Computed values

Y2Au2Al3 in C2/m, No. 12 by r2SCAN meta-GGA => bulk modulus K 102 GPa
BaPd3Pt2 in P6/mmm by r2SCAN meta-GGA => bulk modulus K 127 GPa
CaLa2O2 in I4/mmm by r2SCAN+rVV10 => bulk modulus K 30 GPa
BaRuIn3 in Pm-3m by r2SCAN meta-GGA => bulk modulus K 66 GPa
YRhGe2 in Immm, No. 71 by r2SCAN meta-GGA => bulk modulus K 122 GPa
inverse spinel MgFe2O4 in P4122, No. 91 by r2SCAN meta-GGA => bulk modulus K 183 GPa [observed: MgFe2O4 (spinel, Fd-3m): bulk modulus 170.5 GPa (300 K, powder XRD equation of state)]
Ga2Al4N5P in P3m1, No. 156 by HSE06 hybrid DFT => bulk modulus K 172 GPa
Ti9ZnAl2 in P4/mmm, No. 123 by r2SCAN meta-GGA => bulk modulus K 109 GPa
BaZn3(BO3)2F2 in P-3, No. 147 by r2SCAN meta-GGA => bulk modulus K 94 GPa
Cu6ZnAl5 in Immm by r2SCAN meta-GGA => bulk modulus K 135 GPa
Sc2MgIn in Fm-3m, No. 225 by r2SCAN meta-GGA => bulk modulus K 65 GPa
Ba5SrZn4 in P4/mmm, No. 123 by r2SCAN meta-GGA => bulk modulus K 18 GPa
LaCu5 in F-43m, No. 216 by PET-OMat-S (machine-learned potential) => bulk modulus K 94 GPa
Sn2InTe4 in P2/m, No. 10 by GGA-PBEsol => bulk modulus K 35 GPa
SrMoSe3 in Pm-3m, No. 221 by AM05 => bulk modulus K 79 GPa
Ni2TiO4 in Fd-3m, No. 227 by r2SCAN+U => bulk modulus K 196 GPa
ThCu4Ag in F-43m by r2SCAN meta-GGA => bulk modulus K 126 GPa
Zr3VFe4 in P4/mmm, No. 123 by r2SCAN meta-GGA => bulk modulus K 108 GPa
Rb2S5 in P212121, No. 19 by r2SCAN+rVV10 => bulk modulus K 16 GPa
HfSiO4 in I41/amd, No. 141 by r2SCAN+rVV10 => bulk modulus K 243 GPa
HfTaGe in I4/mmm, No. 139 by r2SCAN meta-GGA => bulk modulus K 167 GPa
Zr2TiIr9 in P4/mmm, No. 123 by r2SCAN meta-GGA => bulk modulus K 299 GPa
BaGaBi in P3m1, No. 156 by SevenNet-0+D3(BJ) (machine-learned potential) (remark: doubtful: it relaxed to a cell whose proportions differ from the given one's by over 8%) => bulk modulus K 32 GPa
monoclinic Cu2GeS3 by revPBE => bulk modulus K 65 GPa
KTlBr4 in Pnna, No. 52 by r2SCAN+rVV10 => bulk modulus K 14 GPa
Al2SbP in I-42d, No. 122 by r2SCAN+rVV10 => bulk modulus K 73 GPa
CsFe2As2 in I4/mmm by r2SCAN meta-GGA => bulk modulus K 35 GPa
Fe11CuAl22 in P4/mmm, No. 123 by r2SCAN meta-GGA => bulk modulus K 127 GPa
NaSnAlF6 in P1, No. 1 by PET-MAD-S 1.6+D3(BJ) (machine-learned potential) (remark: doubtful: it relaxed to a cell whose proportions differ from the given one's by over 8%) => bulk modulus K 27 GPa
C54 NbSi2 by r2SCAN meta-GGA => bulk modulus K 169 GPa [observed: NbSi2 (P6222): bulk modulus 191.5 GPa (single crystal, resonant ultrasound spectroscopy)]
Sc3V2Si3 in P63/mcm, No. 193 by r2SCAN meta-GGA => bulk modulus K 101 GPa
Ta2Nb2Ru in I4/mmm, No. 139 by r2SCAN meta-GGA => bulk modulus K 219 GPa